Calculations on PrMn2As3O12 (P3) with r2SCAN yield a ΔHf of -1.92 eV/atom. With HSE06, we obtain for Sr3WN4 (strontium tungsten nitride) (P-421c) a calculated smallest direct band-gap energy Eg,dir of 3.35 eV. Calculations on Hf4InC2S (P-6m2) with PBEsol yield an electrical resistivity due to phonon scattering at 300 K along the least resistive direction of 14.65 μΩ·cm, a resistivity anisotropy ρ_max/ρ_min of 2.43, a Ziman resistivity ρe-ph at T = 77 K of 2.54 μΩ·cm, a relative temperature coefficient of the electron-phonon resistivity, d(ln ρ)/dT, at 300 K of 0.39 % per K, a Drude relaxation time at 300 K of 26.0 fs and a DFT-PBEsol intraband plasma frequency of 3.21 eV. In experiments on unstrained W0.5Mo0.5S2 (alloy, P63/mmc), the band gap is 1.4 eV (photoluminescence at ambient conditions). With GLLB-SC, we obtain for ordered W0.5Mo0.5S2 (P-6m2) (-1% axial strain in the [1-100] direction) a calculated Eg of 1.27 eV.